Calculated properties

Compound & Symmetry & System & Theory & Remark & Result & experimental value \\
\hline
NaAc2FeSe6 & Fm-3m & - & PBEsol & - & cell volume per atom 23.7 Å³/atom & - \\
Al3Pt2 & #164 & - & HSE06 & - & formation enthalpy -1.17 eV per atom & formation enthalpy -475 kJ/mol (quoted from the de Boer and Pretorius compilations) \\
InZn3CuS5 & #1 & - & r²SCAN + SOC & The undoped crystal's own electrons and holes change the coefficient by 10 μV/K or more up to 10¹⁸ per cm³ at 900 K, and the second set's often at heavier doping and lower temperature too. Those values hang on the gap, and on giving electrons and holes the same relaxation time. r2SCAN usually makes a gap too narrow. HSE06 gives these bands a gap of 2.18 eV & relaxation-time-normalized electrical conductivity of the undoped crystal along its most conductive axis at 900 K 0.0030 ×10¹⁸ per Ω m s; undoped σ/τ along the second-best conducting axis at 900 K 0.0025 ×10¹⁸ per Ω m s; undoped σ/τ along the least conducting axis at 900 K 0.0024 ×10¹⁸ per Ω m s & - \\
Sc2YN3 & #71 & - & r²SCAN & - & effective electron mass in the b direction 0.22 m_e; electron effective mass along a 0.26 m_e; electron m* (∥ c) 0.27 m_e & - \\
ScSbSe3 & #11 & - & N12 & - & calculated Eg 0.58 eV & - \\
Ti3ON3 & #217 & - & r²SCAN & - & ωp 2.07 eV; Fermi velocity vF (rms) 2.96 ×10⁵ m/s; figure of merit ρ0λ 35.7 ×10⁻¹⁶ Ω m² & - \\
MoTiY2O8 & #82 & - & r²SCAN shifted to the HSE06 gap & - & energy at which direct absorption first reaches 1 per micrometre 3.91 eV; calculated absorption onset energy minus bandgap 0.10 eV; energy at which direct absorption first reaches 10 per micrometre 4.12 eV; α_direct at λ = 589 nm 0.00 per μm; ideal solar cell efficiency η (thickness L = 0.5 μm, direct absorption) 0.1 % & - \\
Al9LaSr2 & #166 & - & r²SCAN & - & partial DOS of Sr 4d states at EF per eV and Sr atom 0.34; partial DOS of La 5d states at EF per eV and La atom 0.83; partial DOS of La 4f states at EF per eV and La atom 0.16; partial DOS of Al 3p states at EF per eV and Al atom 0.29 & - \\
Pt5W & #38 & - & PBEsol & - & average DOS within approximately ±0.2 eV of the Fermi level 0.938 states/eV per atom & - \\
SrRhF6 & P-1 & - & r²SCAN & - & rms atomic displacement of strontium per Cartesian direction at 298 K 0.109 Å; rms atomic displacement of rhodium per Cartesian direction at 298 K 0.084 Å; rms atomic displacement of fluorine per Cartesian direction at 298 K 0.119 Å & - \\
WAl15C8 & P3m1 & - & r²SCAN & - & density 3.61 g/cm^3; energy above the convex hull of competing phases 277 meV/atom; crystal binding energy relative to isolated atoms 5.06 eV per atom; D(EF) 0.17 per eV per atom & - \\
HfB & #63 & - & r²SCAN & - & elastic constant C44 181 GPa; elastic constant C55 212 GPa; elastic constant C66 187 GPa & - \\
AuMnAg2Cl6 & #1 & - & r²SCAN+U+rVV10 & - & Ag-projected spin moment magnitude from a calculation with spin-orbit coupling 0.14 μB; Mn-projected spin moment magnitude from a calculation with spin-orbit coupling 4.30 μB; net spin moment μS from a spin-orbit calculation 4.04 μB per formula unit & - \\
wurtzite CdTe & P63mc & (10-10) surface & r²SCAN+rVV10 & - & valence band maximum below the vacuum level 5.54 eV & CdTe (F-43m): surface ionisation energy 5.78 eV \\
SrMoO4 & Cmcm & at 300 K & r²SCAN & - & cubic anharmonic force as a percentage of the harmonic force at classical thermal displacements 14; four-phonon percentage of the total scattering rate of heat-carrying phonons 14; tunnelling contribution as a percentage of thermal conductivity 8 & - \\
SnRh2U2 & #127 & - & r²SCAN & - & magnetic moment per atom 0.00 μ_B/atom & - \\